Simulation summary

Ba2Te2SeS [P1], +1.2% biaxial strain in the (001) plane; MS0; average volume per atom: 37.7 A^3/atom
MgNiPt4Zn4 [#2]; DFT-r2SCAN; average volume per atom: 13.9 A^3/atom
LuWN3 [R3c]; DFT-r2SCAN; average volume per atom: 12.1 A^3/atom
MgHg4Se4Te [I-4m2], +2.4% biaxial strain in the (001) plane; DFT-r2SCAN; average volume per atom: 30.3 A^3/atom
LiTlZnF4 [#11]; DFT-r2SCAN; average volume per atom: 14.7 A^3/atom
RbLiCdSe2 [#119]; SevenNet-0 (machine-learned potential); average volume per atom: 28.2 A^3/atom
MgBr2 [R-3m]; r²SCAN+D4+SOC; average volume per atom: 27.0 A^3/atom
Ag3Zn2Al [P4/mmm]; DFT-r2SCAN; average volume per atom: 15.7 A^3/atom
CaInSb [#63]; vdW-DF-cx; average volume per atom: 30.3 A^3/atom
WPd3 [#139]; r²SCAN+D3(BJ)-ATM; average volume per atom: 14.7 A^3/atom
Sc2Ag2AlIn [#6]; DFT-HSE06; average volume per atom: 20.1 A^3/atom
Cr5Os [#123]; DFT-r2SCAN; average volume per atom: 12.9 A^3/atom
Cr3Si-type Nb3Si; DFT-r2SCAN; average volume per atom: 16.6 A^3/atom [experimental value: Nb3Si (Pm-3m): volume = 18.79 Å³/atom (diffraction)]
Ba4InGa5Si2 [#44]; optB88-vdW; average volume per atom: 29.5 A^3/atom
ZrWSe2Te2 [#10]; rev-vdW-DF2; average volume per atom: 25.3 A^3/atom
BiTi11N11 [#129]; DFT-r2SCAN; average volume per atom: 10.6 A^3/atom